Simulation summary

DFT-r2SCAN run on UAl4 [Imma] finished: K_0 = 87 GPa
DFT-r2SCAN run on Sr2PaVS6 [P21/c] finished: conduction-band effective mass = 5.00 m₀
DFT-r2SCAN run on KPt5 [P6/mmm] finished: free-carrier plasma frequency = 4.86 eV, root-mean-square Fermi velocity = 4.64 ×10⁵ m/s, electrical resistivity times electron MFP = 10.7 ×10⁻¹⁶ Ω m², min. plasma freq. = 4.57 eV, Drude plasma energy (maximum over directions) = 5.41 eV, resistivity × MFP along the best axis = 8.58 ×10⁻¹⁶ Ω m²
DFT-HSE06 run on BaTe [Pm-3m], at 1.5 GPa finished: average volume per atom = 36 Å3/atom [measured: BaTe (Fm-3m) at ambient pressure: volume = 42.62 Å³/atom (diffraction)]
PBE+U run on Sm2Mn3Sb4S12 [C2/m] finished: lattice constant a = 20.206 angstrom, b lattice parameter = 3.907 angstrom, unit cell dimension c = 15.009 angstrom, crystallographic angle β = 125.97 °
AM05 run on FeSn2 [Fmmm], Cd_Sn (site 2 of 2), 1-in-24 replacement (remark: doubtful: it includes the strain energy of another functional's geometry) finished: substitution energy E_sub = 0.5 eV
DFT-r2SCAN run on ZnAlON [Pca21] finished: NN Al–O separation = 1.82 angstrom, NN Al–N separation = 1.87 angstrom, NN Zn–N separation = 1.96 angstrom
MACE-MPA-0 (machine-learned potential) run on CsPbBr3 [R-3c], Ga_Pb, 1-in-6 replacement finished: substitution energy E_sub = 0.9 eV
DFT-r2SCAN run on double perovskite La2ZnTiO6(001) surface, half a layer of La2O2 termination above 2 O, ZnTi, 2 O, La2O2 and 2 O finished: surface energy γ = 1.7 J/m2
DFT-r2SCAN run on RuPt2 [Immm] finished: G = 111 GPa, Young modulus = 293 GPa, ν = 0.32, volumetric mass density = 18.4 g cm⁻³, bulk modulus = 268 GPa, universal anisotropy index (5G_V/G_R + K_V/K_R − 6) = 0.24
optB86b-vdW run on Sr2Ca3Ir2 [C2/m] finished: density of electronic states g(E) within roughly 0.2 eV on either side of the Fermi level = 0.486 states/eV per atom
DFT-r2SCAN run on Ag2ZnSiS4 [Pc] (remark: signs depend on the cell's orientation) finished: SHG coefficient d11 = -13.7 pm/V, SHG coefficient d12 = 5.12 pm/V, SHG coefficient d13 = 5.03 pm/V, SHG coefficient d32 = -4.89 pm/V, SHG coefficient d31 = 3.53 pm/V, SHG coefficient d33 = 0.46 pm/V